With r²SCAN, we obtain for LiGeBr3 in No. 161 a net magnetization of 0.0 μB per atom.

With r2SCAN+rVV10, we obtain for NbOBr2 in Cm a density ρ of 4.93 g cm⁻³ and a cohesive energy (E_coh) of 4.92 eV per atom.

When BaNi2Si2 (Cmcm) is measured, the volume is 19.70 Å³/atom (diffraction). With r2SCAN+rVV10, we obtain for BaNi2Si2 in No. 63 a volume of 19 Å3/atom.

With r²SCAN, we obtain for Rb3TaTe4 in No. 217 a density ρ of 4.51 g cm⁻³ and a cohesive energy (E_coh) of 3.38 eV per atom.

Calculations on SnSi3 in No. 156 (-1% biaxial strain in the (0001) plane) with GGA-PBEsol yield a compression modulus of 79 GPa.

Calculations on K2Hg7 in No. 164 with r²SCAN yield a density ρ of 9.30 g cm⁻³, an energy above the convex hull of competing phases of -13 meV/atom, a cohesive energy (E_coh) of 0.80 eV per atom and a Fermi-level density of states of 0.32 per eV per atom.

Calculations on cristobalite-type BAsO4 (at 3 GPa) with GGA-PBEsol yield a shear modulus (VRH average) of 41.64 GPa, a Hill Young's modulus EH of 102.2 GPa, an elastic constant C11 of 122.0 GPa, an elastic constant C12 of -3.38 GPa and an elastic constant C13 of 58.26 GPa.

Calculations on rock-salt LaSb in No. 225 (-3% biaxial strain in the (001) plane) with GGA-PBEsol (remark: doubtful) yield a ρ(300 K) of 33 uOhm cm.

With PET-MAD-S 1.6 (machine-learned potential), we obtain for Al2GaN3 in No. 139 a volume of 9 Å3/atom.

With GGA-PBE, we obtain for CaMoF5 in No. 15 a net magnetization of 0.0 μB per atom.

With LDA, we obtain for Ag in No. 225 (at 9 GPa) a D(E) averaged from about 0.2 eV below to about 0.2 eV above EF of 0.242 states/eV per atom and an avg. Fermi velocity vF of 14.92 10⁵ m/s.

With PET-MAD-S 1.6 (machine-learned potential), we obtain for WIr2Cu in No. 123 a formation enthalpy of -0.1 eV per atom.

Calculations on V3N2 in No. 167 with r²SCAN yield a formation enthalpy of -1.2 eV per atom.

With r²SCAN, we obtain for BaCa2Sb2 in No. 164 a volume of 39 Å3/atom.

With r2SCAN+rVV10, we obtain for orthorhombic Sr2Si a density ρ of 3.42 g cm⁻³, an energy above the convex hull of competing phases of -37 meV/atom and a cohesive energy (E_coh) of 3.38 eV per atom.

Calculations on GaBNAs in P-6m2 with PET-OMAD-S+D3(BJ) (machine-learned potential) yield an elastic constant C44 of 1.94 GPa and a νH of 0.311.

With r2SCAN+rVV10, we obtain for Tl2HgI4 in Pnma a net magnetization of 0.0 μB per atom.

Calculations on Mn3FeCo2As3 in No. 38 with r²SCAN yield a highest magnetic moment on any atom of 3.62 Bohr magnetons, a net magnetization of 1.27 T, a spin polarization ratio at the Fermi energy (absolute value) of 4 % and a FM stabilisation energy against the most favourable competing order of 38.7 meV per magnetic atom.

Calculations on Au3SeBr in No. 160 with r2SCAN+rVV10 yield a density ρ of 9.45 g cm⁻³, an energy above the convex hull of competing phases of 195 meV/atom and a cohesive energy (E_coh) of 3.04 eV per atom.

Experiment gives Ca2Fe2O5 (Pnma) a density of 4.026 g/cm³ (X-ray density, X-ray diffraction). Calculations on Ca2Fe2O5 in Pmmm with r2SCAN+U yield a density ρ of 4.15 g cm⁻³.

With r²SCAN, we obtain for Zr3Cu4Si4 in Immm a volume of 15 Å3/atom.

In experiments on Lu2(CN2)3 (R32), the volume is 15.16 Å³/atom (293 K, diffraction). With r2SCAN+D3, we obtain for Lu2(CN2)3 in R32 a volume of 15 Å3/atom.

Experimentally, TiH2 (phase not stated) has a band gap of 0 eV (a metal, no gap). With r²SCAN, we obtain for epsilon-TiH2 a calculated electronic band gap of 0.0 eV.

Calculations on HgCdTe2 in No. 115 with HSE06 yield a calculated smallest valence-to-conduction band separation at the same k-point of 0.72 eV.